Calculated properties

Compound & Symmetry & System & Theory & Remark & Result & observed \\
\hline
NbIBr3 & Immm & (112) surface & r2SCAN+rVV10 & - & surface formation energy 0.21 J m-2 & - \\
CaCuSn & Imm2 & - & r²SCAN & - & second-order elastic constant C$_{11}$ 129 GPa; second-order elastic constant C$_{12}$ 29.3 GPa; second-order elastic constant C$_{13}$ 45.6 GPa; second-order elastic constant C$_{22}$ 92.8 GPa; second-order elastic constant C$_{23}$ 35.3 GPa; second-order elastic constant C$_{33}$ 110 GPa & - \\
Fe$_4$GaRh$_2$Si & P$\bar{4}$m2 & - & r²SCAN & - & μ$_{0M}$ 1.25 T; electron spin polarisation at ε$_F$ -21 % & - \\
I$_2$KO$_6$Rb & Pm & neutral oxygen monovacancy (V$_{\mathrm{O}}$) (1-fold site), 30-atom supercell, elemental reference states & SCAN+rVV10 & doubtful: it includes the strain energy of another functional's geometry & defect formation energy 1.92 eV & - \\
CaGePt & Pnma & - & r²SCAN & - & EFG V$_{zz}$ (Ca) 0.82 ×10²¹ V/m²; η of the EFG at Ca 0.37; abs(C$_Q$) for Ca 0.809 MHz; highest zero-field quadrupole resonance frequency of the Ca nuclei 0.171 MHz; EFG V$_{zz}$ (Ge) 8.61 ×10²¹ V/m²; η of the EFG at Ge 0.02 & - \\
P4S9 & P21/c & - & rVV10 & - & volume 24.8 Å³/atom & volume 25.03 Å³/atom (diffraction) \\
TiGeSi & Cmcm & - & r²SCAN & - & number of electrons in occupied 3d states per Ti atom 3.1; E$_F$-referenced center of mass of the occupied Ti 3d partial DOS -2.39 eV; number of electrons in occupied 4s states per Ge atom 1.4; E$_F$-referenced center of mass of the occupied Ge 4s partial DOS -9.30 eV; number of electrons in occupied 4p states per Ge atom 2.8; E$_F$-referenced center of mass of the occupied Ge 4p partial DOS -4.19 eV & - \\
N$_6$Ti$_3$W & P4/nmm & - & r²SCAN & - & density 5.85 g/cm^3; cohesive energy (E$_{coh}$) 6.31 eV per atom; total density of states (TDOS) at E$_F$ 0.25 per eV per atom & - \\
I$_2$PTh$_2$ & P$\bar{3}$m1 & - & r2SCAN+rVV10 & - & closest Th–P contact distance 2.84 Å; closest Th–I contact distance 3.27 Å & - \\
Ba$_2$CaO$_6$U & P2$_1$/c & - & r2SCAN shifted to the HSE06 gap & - & n (E ∥ b, λ = 589 nm) 1.98; RI at 589 nm (46° from the c axis) 1.98; index of refraction at 589 nm along a principal axis tilted 10° from a 2.00 & - \\
9R-barium iridate & R$\bar{3}$m & - & r²SCAN & - & volume dependence of the magnetic moment, ∂ln m/∂ln V 0.96; bulk modulus B 119 GPa & - \\
Bi$_3$F$_{16}$Rb$_4$Sb & P1 & - & PBEsol & - & formation enthalpy -2.56 eV per atom & - \\
Al$_4$As$_3$InP$_2$ & Imm2 & - & OFR2 & - & volume 22.6 Å³/atom & - \\
Cl$_2$CuK & - & (11$\bar{2}$0) surface slab, thickness ≈ 10 Å, indices referred to the ordered cell, Cs substituted for the outermost K & vdW-DF2 & - & calculated minimum direct band gap 2.884 eV & - \\
CuLaO$_6$SbSr & Pc & - & HSE06 & - & largest sphere-integrated Cu moment magnitude 0.76 Bohr magnetons & - \\
As$_3$Mg$_2$PSi$_2$ & C2 & - & r²SCAN & - & E$_{hull}$ 2 meV atom⁻¹; cohesive energy (E$_{coh}$) 3.54 eV per atom; density 3.29 g/cm^3 & - \\
GeTaTi$_2$ & P4/mmm & - & r²SCAN & - & closest Ti–Ge contact distance 2.75 Å; closest Ti–Ta contact distance 2.81 Å & - \\
FeLa$_2$N$_3$ & C2/c & - & r2SCAN shifted to the HSE06 gap & - & calculated absorption onset energy minus bandgap 0.26 eV; photon energy at which the direct absorption coefficient reaches 10 μm⁻¹ 2.13 eV; linear absorption coefficient (direct transitions, 589 nm) 8.3 per μm; photovoltaic efficiency limit of a 0.5 μm film from direct optical transitions 23.5 % & - \\
ClHPbSe & C2/m & - & rVV10 & - & volume 25.1 Å³/atom & - \\
CaAl2As2O7 & R32 & at 300 K & r²SCAN & - & 50% quantile of the κ$_L$-weighted phonon frequency distribution 67 cm⁻¹; 90% quantile of the κ$_L$-weighted phonon frequency distribution 151 cm⁻¹ & - \\
AsAuRb$_2$S$_4$ & P2$_1$/m & - & r2SCAN+rVV10 & - & volume 28.1 Å³/atom & - \\
AgIn$_3$La$_6$ & P2$_1$/m & - & r²SCAN & - & EFG V$_{zz}$ (Ag) 1.65 ×10²¹ V/m²; η of the EFG at Ag 0.26 & - \\
CuNiO$_4$Sr$_2$ & Amm2 & - & r2SCAN+U & - & highest magnetic moment on any atom 1.58 Bohr magnetons; μ$_{0M}$ 0.00 T; energy of the lowest non-ferromagnetic order relative to the ferromagnetic state -94 meV per magnetic atom & - \\
Cu$_3$V & Fm$\bar{3}$m & - & SOGGA11 & - & formation enthalpy 0.16 eV per atom & - \\
BiCr$_4$O$_{14}$Rb & P2$_1$/c & rubidium monovacancy (V$_{\mathrm{Rb}}$) & r2SCAN with HSE06 band edges & further charges may be stable & (+/−) thermodynamic transition level above the valence band edge 0.86 eV; (+/−) thermodynamic transition level below the conduction band edge 2.57 eV & - \\
CsCl-type GaRh & - & - & PBEsol & - & density of states within about 0.4 eV of the Fermi energy 0.448 states/eV per atom & - \\
CaMgSi (calcium magnesium silicide) & Pnma & - & B3LYP & - & formation enthalpy -0.52 eV per atom & - \\
Ag$_2$Br$_6$InSc & R3 & - & r²SCAN & - & lowest optical-branch frequency at the BZ center (negative for an imaginary mode) 35.17 cm⁻¹; direction-averaged optical dielectric constant 4.689; direction-averaged n(0) 2.165 & - \\
G-phase Ge$_7$Mg$_6$Ni$_{16}$ & - & - & r2SCAN, at 300 K with vibrations & - & r2SCAN volume at 300 K including vibrational effects 13.06 Å³/atom & - \\
Au$_2$SiY & Pnma & - & r²SCAN & - & unscreened plasma energy of the conduction electrons 3.65 eV; minimum unscreened plasma energy over polarizations 3.09 eV; energy of the lowest plasmon mode 13.39 eV; α$_s$ (opaque sample) 47 %; luminous transmittance T$_{lum}$ for a 10 nm thin film 21 %; spectral extent of optical hyperbolicity 0.00 eV & - \\
Co$_3$O$_{12}$P$_3$Sr & Imma & - & r2SCAN+U & - & VB1–VB2 splitting in the spin channel of the VBM 0.00 eV & - \\
Rb2AgAs3Se6 & P21/c & As on Ag's site, in the growth that favours it most & r2SCAN+rVV10 with HSE06 band edges & further charges may be stable & E$_f$(q = +2, E$_F$ = E$_{VBM}$) -0.05 eV; E$_f$(q = +1, E$_F$ = E$_{VBM}$) 0.59 eV; E$_f$(q = 0, E$_F$ = E$_{VBM}$) 1.12 eV & - \\